DFT results

Calculations on hexagonal Sc3CuZn3Si2 (P-62m, No. 189) with r2SCAN+SOC yield a theoretical band gap of 0.00 eV.
In the lab, Pb2MoO5 (C2/m) shows a band gap of 4.25 eV (single crystal, optical absorption edge). Calculations on lanarkite-type Pb2MoO5 with HSE06 yield a theoretical band gap of 3.78 eV.
With PBEsol, we obtain for monoclinic Cd2Al2SiGeO8F2 (C2, No. 5) a theoretical band gap of 2.67 eV.
Calculations on Be2CdZn2Se5 (I-4m2) with HSE06 yield a theoretical band gap of 2.59 eV.
Calculations on Tl2BeBr4 (P21/m) with HSE06 yield a theoretical band gap of 4.11 eV.
Calculations on YFe10Si2 (Immm) with r2SCAN yield a theoretical band gap of 0.00 eV.
With r2SCAN, we obtain for rhombohedral Sc7Ta2N7 (R3m, No. 160) a theoretical band gap of 0.00 eV.
Calculations on orthorhombic BaCu10MnSb4S13 (Fmm2, No. 42) with HSE06 yield a theoretical band gap of 1.62 eV.
Calculations on orthorhombic NiZrN2 (Cmcm, No. 63) with r2SCAN yield a theoretical band gap of 0.08 eV.
With HSE06, we obtain for tetragonal Mg6ZnMnO8 (P4/mmm, No. 123) a theoretical band gap of 3.33 eV.
Calculations on tetragonal In2AlAsSb2 (I-4m2, No. 119) (+4.5% biaxial strain in the (001) plane, other dimensions held) with LAK yield a theoretical band gap of 0.19 eV.
Calculations on orthorhombic Ca3PbSe4 (Pmmm, No. 47) with DD-r2SCANH with spin-orbit coupling yield a theoretical band gap of 2.24 eV.
With HSE06, we obtain for orthorhombic Na2LiAlSb2 (Ibam, No. 72) a theoretical band gap of 1.08 eV.
Calculations on orthorhombic NbIrAgPt (Pmmm, No. 47) with HSE03 yield a theoretical band gap of 0.00 eV.
Experiment gives Ga0.75Al0.25As (alloy, F-43m) a band gap of 1.81 eV (film, 300 K, direct, reflectivity). Calculations on luzonite Ga3AlAs4 (P-43m) with HSE06 yield a theoretical band gap of 1.66 eV.
Calculations on tetragonal InAl4Sb2As3 (I-4m2, No. 119) with vdW-DF3-opt2 yield a theoretical band gap of 0.69 eV.